{"formula": "AlInSrTe₄", "sg": "No. 125", "xc": "r2SCAN+rVV10", "volume [Å3/atom]": 34.8}
{"formula": "Cu₂MgSrZn₂", "sg": "No. 164", "xc": "HSE06", "volume [Å3/atom]": 20.3}
{"formula": "MnPd₈", "sg": "No. 139", "xc": "r²SCAN", "volume [Å3/atom]": 14.9}
{"formula": "La₂Pd₄Sb₃Sn", "sg": "No. 115", "xc": "r²SCAN", "volume [Å3/atom]": 22.8}
{"formula": "Ru₆TaTi₅", "sg": "No. 65", "xc": "PET-OMat-S (machine-learned potential)", "volume [Å3/atom]": 14.9}
{"formula": "ZnCrO4", "sg": "Cmcm", "xc": "r²SCAN", "volume [Å3/atom]": 11.9}
{"formula": "CoNi15Zn4", "sg": "P4/mmm", "xc": "r²SCAN", "volume [Å3/atom]": 10.9}
{"formula": "HgLu₂S₄", "sg": "No. 227", "xc": "r²SCAN", "volume [Å3/atom]": 24.3}
{"formula": "Br₂CdCl₆Ga₂", "sg": "No. 147", "xc": "r2SCAN+rVV10", "volume [Å3/atom]": 29.0}
{"formula": "CdGaLiSe₄Zn", "sg": "No. 82", "case": "+0.75% (110) biaxial strain", "xc": "PET-OMat-S (machine-learned potential)", "volume [Å3/atom]": 25.5}
{"formula": "Cs₄Cu₆O₅", "sg": "No. 190", "xc": "r2SCAN+U", "volume [Å3/atom]": 21.5}
{"formula": "CoNaO₄Ta", "sg": "No. 91", "xc": "r2SCAN+U", "volume [Å3/atom]": 12.1}
{"formula": "FeIr₄Ru", "sg": "No. 47", "xc": "r²SCAN", "volume [Å3/atom]": 13.8}
{"formula": "Hf₃InN", "sg": "No. 63", "xc": "r²SCAN", "volume [Å3/atom]": 17.7}
{"formula": "hcp Pd", "sg": "No. 194", "experiment": "Pd (Fm-3m): volume 14.75 Å³/atom (diffraction)", "xc": "optB88-vdW", "volume [Å3/atom]": 15.3}
{"formula": "Ba₂NiO₅Zn", "sg": "No. 74", "xc": "r2SCAN+U", "volume [Å3/atom]": 14.3}
{"formula": "IRhSe", "sg": "No. 11", "xc": "HSE06+D3", "volume [Å3/atom]": 25.7}
{"formula": "AgCu₂Pt", "sg": "No. 13", "case": "+1% (001) biaxial strain", "xc": "r²SCAN", "volume [Å3/atom]": 14.3}
{"formula": "Ba₂GaNbO₆", "sg": "No. 225", "case": "+1.5% (111) biaxial strain", "xc": "CHGNet 0.3.0 (machine-learned potential)", "volume [Å3/atom]": 13.9}
{"formula": "Li2CaOsO6", "sg": "P21/c", "xc": "r²SCAN", "volume [Å3/atom]": 11.0}
{"formula": "Ag₃Se₄V", "sg": "No. 215", "xc": "AM05", "volume [Å3/atom]": 28.0}
{"formula": "La₃NiO", "sg": "No. 221", "xc": "GGA-PBEsol", "volume [Å3/atom]": 23.4}
{"formula": "OSb₂Se₂", "sg": "No. 36", "xc": "r²SCAN", "volume [Å3/atom]": 23.9}
{"formula": "Ni2WO6", "sg": "P-1", "xc": "r2SCAN+U", "volume [Å3/atom]": 10.7}
{"formula": "Mn3GaC2", "sg": "P63/mmc", "xc": "r²SCAN", "volume [Å3/atom]": 10.5}
{"formula": "VSSe", "sg": "P63mc", "xc": "rev-vdW-DF2", "remark": "not the ground state; doubtful", "volume [Å3/atom]": 18.3}
{"formula": "Ti2NbMn3", "sg": "P4/mmm", "xc": "GGA-PBEsol", "volume [Å3/atom]": 13.1}
{"formula": "AlFe₃Ga₂Ni₃Ta₃", "sg": "No. 44", "xc": "GGA-PBEsol", "volume [Å3/atom]": 12.9}
{"formula": "Fe₄IrTi", "sg": "No. 216", "case": "uniaxial strain ε = +2.4% along [001]", "xc": "MACE-MPA-0 (machine-learned potential)", "volume [Å3/atom]": 13.0}
{"formula": "Pd₃Se", "sg": "No. 63", "xc": "r²SCAN", "volume [Å3/atom]": 16.0}
{"formula": "Sb₂Si₂Te", "sg": "No. 13", "xc": "r2SCAN+rVV10", "volume [Å3/atom]": 29.0}
{"formula": "D03 Ta₃W", "xc": "r²SCAN", "volume [Å3/atom]": 17.4}